DFT results

[DFT-r2SCAN] LaAgF4 (P-6): average volume per atom = 14.6 A^3/atom
[DFT-HSE06] Sc2PSe (Pmmn), biaxially strained by +0.75% in the (001) plane: average volume per atom = 19.6 A^3/atom
[rev-vdW-DF2] AlBN2 (Pmm2), at p = 4 GPa: average volume per atom = 9.9 A^3/atom
[DFT-HSE06] Sr2Mg2HfScPt4 (C222): average volume per atom = 22.6 A^3/atom
[DFT-r2SCAN] ordered Sn0.5Si0.5O2 (Cc): average volume per atom = 16.3 A^3/atom
[DFT-r2SCAN] Mg2Ni3Al2 (I4/mmm): average volume per atom = 13.8 A^3/atom
[DFT-r2SCAN] NaSrZrSbO6 (F-43m): average volume per atom = 13.1 A^3/atom
[DFT-HSE06] lithium niobite (LiNbO2), +3% axial strain in the [1-100] direction: average volume per atom = 9.6 A^3/atom [expt.: unstrained LiNbO2 (P63/mmc): volume = 9.66 Å³/atom (diffraction)]